Computed values

| Compound | Symmetry | System | Functional | Result | experiment |
|---|---|---|---|---|---|
| BaCa4Se5 | C2/m | at T = 600 K | r2SCAN+rVV10 | lattice thermal conductivity 2.1 W/(m K); isotopically pure lattice thermal conductivity 2.2 W/(m K); lattice thermal conductivity in 100 nm grains 1.6 W/(m K); lattice thermal diffusivity 1.4 mm²/s; isochoric heat capacity 1.47 MJ/(m³ K); heat capacity weighted anharmonic linewidth percent of frequency 3.1 | - |
| Ba2Mn2Sb2O | P63/mmc | - | r2SCAN+rVV10 | rms displacement at 298 K (O, c) 0.089 Å; rms displacement at 298 K (O, perpendicular to c) 0.105 Å | - |
| In2Sn2Se5 | C2/m | - | r2SCAN+rVV10 | theoretical least direct gap 0.09 eV; theoretical band gap with spin-orbit coupling 0.06 eV | - |
| TiIrGe | P-62m | - | r²SCAN | theoretical band gap 0.00 eV | TiIrGe (Pnma): band gap = 0 eV (a metal, no gap) |
| Be4As2Te | I-4m2 | - | r²SCAN | density 4.40 g/cm³; energy above competing phases 37 meV/atom; cohesive energy 3.54 eV/atom | - |
| In7Sn2 | P-31m | - | r²SCAN | electrons per atom (filled shells, Sn 5p) 2.3; band centre from the Fermi level (filled shells, Sn 5p) -3.17 eV | - |
| WRuB | C2/m | - | r²SCAN | field gradient Vzz (W) -10.1 ×10²¹ V/m²; field gradient's asymmetry (W) 0.70; field gradient Vzz (Ru) 5.01 ×10²¹ V/m²; field gradient's asymmetry (Ru) 0.90; quadrupole coupling size (Ru) 55.7 MHz; highest NQR line (Ru) 15.0 MHz | - |
| CoS | C2/m | - | r2SCAN+rVV10 | mean phonon frequency (Co) 201 cm-1; mean phonon frequency (S) 270 cm-1 | - |
| NiPtZn3 | C2/c | - | r²SCAN | width of hyperbolic range 0.00 eV; mean interband ε2 from 800 to 2500 nm 29 | - |
| InRhTe2 | R-3m | - | optB88-vdW | formation energy -0.18 eV/atom | - |
| Zr2TiAg3 | P4/mmm | constrained to the Zr2TiZn3 lattice | WC | magnetic moment 0.15 μB/atom | - |
| Sr2MgSnO5 | Cmc21 | - | r²SCAN | electronic permittivity 3.62; ionic permittivity 9.60; refractive index 1.90; birefringence 0.103; reflectance below the gap 0.097; electronic polarisability 13.8 Å³ per formula unit | - |
| Pb(N3)Br | Pnma | - | HSE | theoretical band gap 3.51 eV | - |
| Mo2FeB2 | Immm | - | r²SCAN | permittivity at 633 nm (ε1) -0.78; permittivity at 633 nm (ε2) 27 | - |
| CaCoGe2O6 | C2/c | - | r2SCAN+U | density 4.72 g/cm³; energy above competing phases -1 meV/atom | - |
| AgGaTeSe | I212121 | - | r2SCAN+rVV10 and r2SCAN | elastic constant (C44) 19.6 GPa; elastic constant (C55) 17.2 GPa; elastic constant (C66) 24.8 GPa | - |
| Mg2Au4ZnSn | R-3m | - | r²SCAN | states at the Fermi level 0.25 per eV per atom | - |
| YInGaSn | Pmmm | - | r²SCAN | states at the Fermi level per eV per atom of its element (Sn 5p) 0.29 | - |
| RbCuCl3 | C2/c | - | r2SCAN+rVV10 and HSE06 | strongest infrared line 240 cm-1; strongest infrared line's intensity 82.4 km/mol; total infrared intensity 438 km/mol; highest polar longitudinal frequency 307 cm-1 | - |
| Sr2Bi2O2Se3 | C2/m | neutral vacancy on the O sublattice (V_O), O-rich growth conditions | r²SCAN | unrelaxed formation energy 4.25 eV; change of net moment 0.0 μB | - |
| Sn2CAs4 | Aea2 | - | GGA-PBEsol | lowest optical phonon at the zone centre (negative if imaginary) 30.95 cm⁻¹ | - |
| CoIr3 | Pmm2 | - | r²SCAN | elastic constant (C11) 604 GPa; elastic constant (C12) 188 GPa; elastic constant (C13) 197 GPa; elastic constant (C22) 605 GPa; elastic constant (C23) 207 GPa; elastic constant (C33) 537 GPa | - |
| RhAuCd2In2 | P4mm | (3,3) superlattice | HSE | theoretical band gap 0.00 eV | - |
| CoZn3 | P63/mmc | - | r²SCAN | quadrupole coupling size (Zn) 7.30 MHz; highest NQR line (Zn) 2.17 MHz | - |